DFT results

LiSrCl3 [P63/m] was studied in GW (G0W0@r2SCAN), where its calculated bandgap energy equals 8.4 eV. Within r2SCAN+U, Co6Fe3Ge3O16 [#8] is found to have a calculated bandgap energy of 1.2 eV. NbW [#221] (1:1 superlattice) was studied in GGA-PBE, where its calculated bandgap energy equals 0.0 eV. Within HSE06 hybrid DFT, MgSiN2 (magnesium silicon nitride) [#92] is found to have a calculated bandgap energy of 4.9 eV. As measured, MgSiN2 (wurtzite-type superstructure, orthorhombic, Pna21) has a band gap of 5.6 eV (powder, X-ray absorption and emission spectroscopy). Within optB86b-vdW, half-Heusler NbRuSb is found to have a calculated bandgap energy of 0.4 eV. Within HSE06 hybrid DFT, KNa2VO4 [#31] is found to have a calculated bandgap energy of 5.8 eV. Within r2SCAN0, PbTiO3 [P4mm] (+2.25% biaxial strain in the (001) plane) is found to have a calculated bandgap energy of 3.9 eV. BN (boron nitride) [#42] was studied in GW (G0W0@PBEsol), where its calculated bandgap energy equals 4.9 eV. In the lab, BN (hexagonal, P63/mmc) shows a band gap of 6.4 eV (approximate). Ac2TiO2N2 [#44] was studied in r2SCANh, where its calculated bandgap energy equals 2.4 eV. CuAu-ordered Ga0.5Al0.5As [#115] (uniaxially strained by -3.6% along [001], zero transverse strain) was studied in GW (G0W0@PBE), where its calculated bandgap energy equals 1.7 eV. cubic indium monophosphide [#216] (uniaxially strained by +3% along [001], zero transverse strain) was studied in HSE06 hybrid DFT, where its calculated bandgap energy equals 1.3 eV. In the lab, unstrained InP (F-43m) shows a band gap of 1.35 eV (300 K). zinc blende ZnO (+1.2% uniaxial strain parallel to [110]) was studied in GW (G0W0@PBE), where its calculated bandgap energy equals 1.8 eV. Experiment gives unstrained ZnO (zinc blende, F-43m) a band gap of 3.27 eV. Within DD-r2SCANH with spin-orbit coupling, RbK3S3Cl2 [#31] is found to have a calculated bandgap energy of 3.9 eV. HfSnO4 [#115] was studied in HSE06@PBE, where its calculated bandgap energy equals 3.2 eV. MgAl4O7 [#148] was studied in r2SCAN+rVV10, where its calculated bandgap energy equals 5.1 eV. ordered Ga0.5Al0.5F2 [#15] was studied in HSE06 hybrid DFT, where its calculated bandgap energy equals 4.4 eV. Within HSE06 hybrid DFT, ZnBeSi2O6 [#21] is found to have a calculated bandgap energy of 6.0 eV. Within HSEsol, SrAg2SnSe4 [#23] is found to have a calculated bandgap energy of 0.6 eV. Within PBE0, antifluorite Li2Se [Fm-3m] (+2% biaxial strain in the (111) plane) is found to have a calculated bandgap energy of 4.8 eV. CuGaPCl [#25] was studied in PBE+D3(BJ) (remark: doubtful: the gap is so narrow that the bands may be crossed or inverted), where its calculated bandgap energy equals 0.0 eV. Mg2Sb [Fm-3m] was studied in PW91, where its calculated bandgap energy equals 0.0 eV. Within HSE06 hybrid DFT, KC2O3F3 [#1] is found to have a calculated bandgap energy of 7.8 eV. Within r2SCAN+rVV10, LiInSnTe4 [#82] is found to have a calculated bandgap energy of 1.1 eV. Within r2SCAN+U, natisite-type lithium vanadyl silicate is found to have a calculated bandgap energy of 2.3 eV.